First-principles data

1. CdVO₃Cl (Pnma): r²SCAN highest phonon frequency ω_max 1055 cm^-1, frequency of the uppermost LO branch as q → 0 1055 cm^-1, centroid of the phonon DOS 327 cm^-1, Debye characteristic temperature from the first moment of the phonon spectrum 627 K, maximum phonon gap 70 cm^-1, vibrational energy at 0 K 60.8 meV per atom
2. Zr₅TaN₆ (C2/m): r²SCAN plasma frequency ωp 8.01 eV, vF,rms 9.19 ×10⁵ m/s, figure of merit ρ0λ 7.30 ×10⁻¹⁶ Ω m², ωp,min 7.91 eV, maximum plasma energy ħω_p 8.14 eV, ρλ product along the best axis 7.03 ×10⁻¹⁶ Ω m²
3. C₁₆H₁₄Cl₂CuN₄S₂ (P2₁/c): r2SCAN+rVV10 C46 -1.6 GPa
4. Cu₂Cd₀.₁Zn₀.₉GeTe₄ (I4̄2m), random substitutional alloy: HSE calculated band gap 0.4 eV
5. Cs2NaNpCl6 (I4/m): r2SCAN+rVV10 magnitude of the spin contribution to the neptunium magnetic moment in the presence of SOC 3.54 μB, net spin magnetic moment including spin–orbit interaction 3.88 μB per formula unit
6. ZnAs6 (Cm): HSE V/N 27 Å^3/atom
7. Hf2Ti4Ga3N3 (C2/c): r²SCAN plasma frequency ωp 2.62 eV, vF,rms 3.05 ×10⁵ m/s, figure of merit ρ0λ 23.7 ×10⁻¹⁶ Ω m², ωp,min 2.21 eV, maximum plasma energy ħω_p 2.88 eV, ρλ product along the best axis 20.8 ×10⁻¹⁶ Ω m²
8. MgVGe (P4/nmm): GGA-PBEsol ΔHf -0.3 eV atom⁻¹
9. Ta₂Ir₂InSb (I4̄2d): r²SCAN formation energy relative to the convex hull 0.0 meV per atom, atomization energy per atom 6.41 eV atom⁻¹, ρ_calc 13.74 g/cc, formation enthalpy with spin-orbit coupling -0.565 eV atom⁻¹
10. ilmenite-type MnNiO₃, ε_biax = -3% in the (0001) plane, all other strains zero: ωB97X calculated band gap 8.4 eV; vs observed: MnNiO3 (rhombohedral, R-3): band gap 2.2 eV (nanostructure, UV-visible absorption)
11. Sc₃HfZr (C2/m): r²SCAN V/N 24 Å^3/atom
12. RbBiS₂ (R3m): GGA-PBEsol Hill shear modulus 21.66 GPa, VRH Young's modulus 55.18 GPa, C11 69.75 GPa, C12 27.27 GPa, C13 24.54 GPa
13. AgCuSc₂O₄ (R3̄m): r2SCAN+rVV10 V/N 13 Å^3/atom
14. Co₃Al (Cmcm): r²SCAN B0 178 GPa
15. Zr₃Pd₂Ga₄ (C2/m): r²SCAN average volume of zirconium atoms by Bader partitioning 15.0 Å3, average volume of palladium atoms by Bader partitioning 20.5 Å3, average volume of gallium atoms by Bader partitioning 17.5 Å3
16. C₁₃H₉ClO₂ (P1̄): HSE calculated Eg^dir 4.44 eV, calculated Eg^SOC 4.40 eV
17. Ir/6H-SiC(0001̄) Schottky contact: r²SCAN interfacial energy per unit area (γ_int) 0.47 J/m2
18. FeIr3 (Pm-3m): r²SCAN N(EF) with SOC 0.93 per eV per atom, E_coh (SOC) 6.03 eV atom⁻¹
19. niobium phosphide (NbP) (I4₁md): r²SCAN linear thermal expansion coefficient αa at room temperature 5.2 ×10⁻⁶ K⁻¹, axial thermal expansivity (1/b)(db/dT) at room temperature 5.2 ×10⁻⁶ K⁻¹, αc(300 K) 6.1 ×10⁻⁶ K⁻¹
20. L10 TaIr: r²SCAN N(EF) with SOC 0.71 per eV per atom, E_coh (SOC) 7.60 eV atom⁻¹
21. cubic tantalum monocarbide, Pt dopant on a Ta site (Pt_Ta), site fraction 1/16: r2SCAN+SOC substitution energy 5.6 eV
22. Na3Cd2UO6 (C2/m): r2SCAN+U ΔHf -2.2 eV atom⁻¹
23. Li2ScIO6 (R3), N on O's site, site 9b at 0.01 0.38 0.45, in equilibrium with the phases into which the crystal would decompose: r2SCAN with HSE06 band edges charge-state +1 formation energy (EF at the VB maximum) 3.92 eV, charge-state 0 formation energy (EF at the VB maximum) 5.57 eV, charge-state -1 formation energy (EF at the VB maximum) 8.34 eV
24. LaPtAuAl₅ (Imm2), Sr dopant on a La site (Sr_La), site fraction 1/4: GGA-PBEsol average DOS within approximately ±0.4 eV of the Fermi level 0.307 states/eV per atom
25. SrPtSn (C2/m): r²SCAN lightness in the CIE L*a*b* color space 75, CIE 1976 a* coordinate 0.00, CIELAB b* 10, C* 10
26. Mo2S2SeTe, sheet, +2.4% biaxial strain in its plane: DFT-LDA calculated minimum direct band gap 1.305 eV
27. C₁₅H₁₀N₄O₂ (P1̄): r2SCAN+rVV10 mean Bader charge on carbon atoms 0.29 e, mean Bader charge on hydrogen atoms 0.09 e, mean Bader charge on oxygen atoms -1.20 e, mean Bader charge on nitrogen atoms -0.71 e
28. Mn₃Fe₄ (I4/mmm): MEAM (force field) B0 151 GPa
29. Hf/AlGaSb₂(001) Schottky contact: r2SCAN with HSE06 band edges (remark: this method failed a lab check: a barrier's change between two contacts on one III–V crystal; this method failed a lab check: a barrier's change between two nitrides or other such compounds on Si or Ge) ΦBn 0.50 eV
30. HgCd₃S₃Te (R3m): GGA-PBEsol ΔHf -0.4 eV atom⁻¹
31. TaNbW₂Mo₈ (P1̄), (100)-plane biaxial strain: +1.2%: HSE calculated band gap 0.0 eV
32. face-centered cubic Pd(110) on orthorhombic Bi₂O₂S(021): r2SCAN+rVV10 (remark: this method failed a lab check: work of separation) work of separation 1.63 J/m2